First-principles data

| Formula | Space group | System | Method | Remark | Result | experiment |
|---|---|---|---|---|---|---|
| rhombohedral indium fluoride InF3 | R-3c, rhombohedral | - | HSE06 | - | theoretical lowest direct bandgap 6.47 eV; theoretical E_g (with SOC) 6.46 eV | band gap = 8.2 eV |
| monoclinic rubidium dysprosium yttrium telluride Rb2DyYTe4 | P2/m, monoclinic | - | HSE06 | 4f levels left out | theoretical lowest direct bandgap 1.97 eV; theoretical E_g (with SOC) 1.67 eV; theoretical smallest direct gap including spin–orbit coupling (SOC) 1.67 eV | - |
| rhombohedral lanthanum telluride La2Te3 | R-3c, rhombohedral | - | r2SCAN+rVV10 | - | theoretical lowest direct bandgap 2.08 eV; theoretical E_g (with SOC) 1.75 eV | La2Te3 (I-43d): band gap = 1.4 eV |
| monoclinic thallium lead tantalum oxide TlPb2TaO6 | C2/m, monoclinic | - | HSE06 | - | theoretical lowest direct bandgap 2.70 eV; theoretical E_g (with SOC) 2.43 eV; theoretical smallest direct gap including spin–orbit coupling (SOC) 2.64 eV | - |
| InI | Cmcm | - | HSE06 | - | theoretical lowest direct bandgap 1.60 eV | - |
| tetragonal cesium manganese fluoride Cs3MnF5 | I4/mcm, tetragonal | - | HSE06 | - | theoretical lowest direct bandgap 5.37 eV | - |
| triclinic titanium tungsten oxide TiWO5 | P-1, triclinic | spin-restricted | r2SCAN+rVV10 | - | theoretical lowest direct bandgap 1.77 eV | - |
| BaSc(AsO4)2 | C2/m | - | HSE06 | - | theoretical lowest direct bandgap 2.88 eV | - |
| double perovskite Dy2NiMnO6 | - | - | r2SCAN+U | 4f levels left out | theoretical lowest direct bandgap 2.35 eV | - |
| cubic Ba2CoTeO6 | Fm-3m, cubic | - | HSE06 | - | theoretical lowest direct bandgap 3.02 eV; theoretical E_g (with SOC) 2.92 eV | - |
| tetragonal CaAlCmO4 | I4mm, tetragonal | - | HSE06 | - | theoretical lowest direct bandgap 4.80 eV; theoretical E_g (with SOC) 4.39 eV | - |
| SrP8 | P-1 | - | HSE06 | - | theoretical lowest direct bandgap 1.68 eV | - |
| trigonal BiGaTeO6 | P312, trigonal | - | HSE06 | - | theoretical lowest direct bandgap 3.74 eV | band gap = 3.49 eV (298 K, UV-vis diffuse reflectance) |
| alpha-MoO3 | - | - | HSE06 | - | theoretical lowest direct bandgap 4.23 eV; theoretical E_g (with SOC) 3.28 eV | band gap = 2.9 eV (crystalline); MoO3 (orthorhombic alpha-MoO3, Pnma): smallest direct gap = 3.2 eV (nanostructure, diffuse reflectance spectroscopy) |
| monoclinic strontium ruthenium fluoride SrRuF6 | C2, monoclinic | - | r2SCAN | - | theoretical lowest direct bandgap 0.77 eV | - |
| Fe7Ti5O18 | P1 | - | r2SCAN+U | - | theoretical lowest direct bandgap 0.93 eV | - |
| monoclinic potassium thallium platinum oxide K2Tl2PtO6 | C2/m, monoclinic | - | HSE06 | - | theoretical lowest direct bandgap 2.66 eV; theoretical E_g (with SOC) 2.33 eV; theoretical smallest direct gap including spin–orbit coupling (SOC) 2.59 eV | - |
| K2PdH2F8 | P21/c | - | HSE06 | - | theoretical lowest direct bandgap 4.28 eV; theoretical E_g (with SOC) 4.22 eV | - |
| BaMo3O10 | P21/c | - | HSE06 | - | theoretical lowest direct bandgap 3.81 eV; theoretical E_g (with SOC) 3.76 eV | - |
| monoclinic C13H14N2O4 | P21, monoclinic | - | HSE06 | - | theoretical lowest direct bandgap 4.32 eV; theoretical E_g (with SOC) 4.30 eV | - |
| triclinic C7H7Cl2CuN7 | P-1, triclinic | - | HSE06 | - | theoretical lowest direct bandgap 2.97 eV | - |
| monoclinic thallium yttrium bismuth selenide Tl2YBiSe4 | P2/m, monoclinic | - | r2SCAN+rVV10 | - | theoretical lowest direct bandgap 1.36 eV; theoretical E_g (with SOC) 0.15 eV | - |
| monoclinic rubidium thallium fluoride Rb5TlF6 | C2/m, monoclinic | - | HSE06 | - | theoretical lowest direct bandgap 6.16 eV; theoretical E_g (with SOC) 5.76 eV; theoretical smallest direct gap including spin–orbit coupling (SOC) 5.78 eV | - |
| monoclinic rubidium zinc vanadium chloride RbZnVCl6 | C2, monoclinic | - | HSE06 | - | theoretical lowest direct bandgap 3.03 eV | - |
| orthorhombic SrLaON | Pbcm, orthorhombic | - | HSE06 | - | theoretical lowest direct bandgap 2.07 eV; theoretical E_g (with SOC) 2.04 eV | - |
| triclinic barium scandium tin sulfide Ba2Sc2SnS6 | P-1, triclinic | - | HSE06 | - | theoretical lowest direct bandgap 2.39 eV | - |
| orthorhombic ZnSiAsP | I212121, orthorhombic | - | HSE06 | - | theoretical lowest direct bandgap 1.86 eV | - |
| triclinic C13H9N5O2 | P-1, triclinic | - | HSE06 | - | theoretical lowest direct bandgap 3.00 eV; theoretical E_g (with SOC) 2.94 eV | - |
| triclinic C18H10Cl4N2 | P-1, triclinic | - | r2SCAN+rVV10 | - | theoretical lowest direct bandgap 3.03 eV | - |
| tetragonal strontium calcium fluoride Sr4CaF10 | I4/m, tetragonal | - | r2SCAN | - | theoretical lowest direct bandgap 7.76 eV | - |
| α-BiTaO4 | - | - | HSE06 | - | theoretical lowest direct bandgap 4.49 eV; theoretical E_g (with SOC) 4.19 eV; theoretical smallest direct gap including spin–orbit coupling (SOC) 4.19 eV | BiTaO4 (P-1): band gap = 2.77 eV (powder, UV-visible diffuse reflectance); BiTaO4 (P-1): band gap = 3.06 eV (powder, UV-vis diffuse reflectance) |
| monoclinic Rb6IBr2Cl3 | C2/m, monoclinic | - | HSE06 | - | theoretical lowest direct bandgap 5.01 eV; theoretical E_g (with SOC) 4.80 eV; theoretical smallest direct gap including spin–orbit coupling (SOC) 4.80 eV | - |